2H beta-copper(I) thiocyanate by DFT-PBE -> E$_{f}$ 0.17 eV/atom
HfZrSe4, sheet by rSCAN (remark: doubtful) -> conduction-band effective mass 0.32 mₑ
TaVBr$_{6}$ [P$\bar{3}$1m, no. 162] by r²SCAN+rVV10 -> maximum magnetic moment on an individual atom 2.29 Bohr magnetons, saturation magnetisation μ_0M_s 0.00 T, E(lowest non-FM order) − E(FM) -1 meV per magnetic atom
CaZn$_{2}$As$_{2}$ [P$\bar{3}$m1, no. 164] by DFT-HSE06 -> calculated band gap E$_{g}$ 1.30 eV
NbSiAs [P4/nmm], -3.6% biaxial strain in the (001) plane, other dimensions held by DFT-PBEsol (remark: doubtful: the k-mesh, or the interpolation on it, may be too coarse) -> room-temperature resistivity 24.7 micro-ohm cm; vs observed: unstrained NbSiAs (P4/nmm): resistivity 410 μΩ cm (300 K)
ordered RbBr$_{0.25}$Cl$_{0.75}$ [Pm$\bar{3}$m, no. 221] by PET-OMAD-S (machine-learned potential) -> Hill-averaged shear modulus G$_{H}$ 8.01 GPa, VRH-averaged elastic modulus E 20.48 GPa, maximum zone-centre vibrational frequency of the computational cell 111.4 1/cm, mixing energy relative to RbCl and RbBr in the Fm$\bar{3}$m structure 6.450 meV atom⁻¹, ν$_{H}$ 0.278, longitudinal wave velocity of the polycrystalline aggregate 2.941 km/s
Li$_{5}$Mn$_{3}$Sb$_{4}$ [P$\bar{4}$3m, no. 215], double counting: fixed, kelvin: 600 by PBEsol+DMFT at 600 K with a fixed double counting -> DMFT magnetic-ion character of the band-edge states (lesser of the two edge values, 0 if there is no gap or a broad band defines it) 0.0 %
Tl$_{2}$Ag$_{2}$SnS$_{4}$ [Ibam, no. 72] by DFT-r2SCAN -> mass density 6.32 g cm⁻³, energy relative to competing phases -3 meV atom⁻¹, cohesive energy E$_{c}$ 3.16 eV/atom